Computed values

Ti2W4Al2C5 (P-6m2); PBEsol; mass per unit volume: 10.40 g/cm3; electronic density of states at the Fermi level N(EF): 0.19 per eV per atom
cubic rubidium lead iodide (Pm-3m); r²SCAN+rVV10, averaged at 300 K; ⟨mh*⟩: 0.15 m_e
CuAu-ordered InGaP2 (P-4m2), +2% biaxial strain in the (001) plane; GW (G0W0 from PBE); theoretical direct band gap: 1.478 eV; vs measured: unstrained Ga0.5In0.5P (alloy, F-43m): band gap = 1.9 eV (298 K, direct, disordered, lattice-matched to GaAs, spectroscopic ellipsometry)
Ba2Pb (P4_2/mnm); rev-vdW-DF2; magnetic moment: 0.0 μB per atom
Rb2W4O13 (P1); r²SCAN; optical permittivity ε_opt: 4.37; lowest zone-center optical phonon frequency: 36 cm⁻¹; highest phonon frequency at Γ with the non-analytical term correction: 994 cm⁻¹; mean wavenumber of the polar vibrational modes: 92 cm⁻¹
GeSSe (P3m1), two-dimensional structure, 1-layer; r²SCAN (remark: doubtful: it includes the strain energy of another functional's geometry); formation energy from the elements: -0.2 eV per atom
Na3InCl6 (Cmcm); r²SCAN+rVV10; mass per unit volume: 2.54 g/cm3; energy above the convex hull of competing phases: 20 meV/atom; cohesive energy: 3.25 eV per atom
Mn7ZrO12 (Immm); r²SCAN; mass per unit volume: 5.51 g/cm3; energy above the convex hull of competing phases: 148 meV/atom; cohesive energy: 5.30 eV per atom; electronic density of states at the Fermi level N(EF): 0.13 per eV per atom
ferric oxide (P4_2/ncm); r²SCAN+U; mass per unit volume: 3.31 g/cm3; energy above the convex hull of competing phases: 230 meV/atom; vs measured: Fe2O3 (rhombohedral, R-3c): density = 5.2749 g/cm³ (300 K)
A15 Nb3Os (Pm-3n); r²SCAN; mass per unit volume: 11.42 g/cm3; energy above the convex hull of competing phases: -60 meV/atom; cohesive energy: 7.16 eV per atom; electronic density of states at the Fermi level N(EF): 0.65 per eV per atom; vs measured: density = 11.59 g/cm³
Cs2MgCdCl6 (P-3m1); HSE06; theoretical direct band gap: 5.66 eV
Ba3GeS5 (Pnma); r²SCAN+rVV10; atomic volume: 27 Å³/atom; vs measured: volume = 27.49 Å³/atom (296 K, diffraction)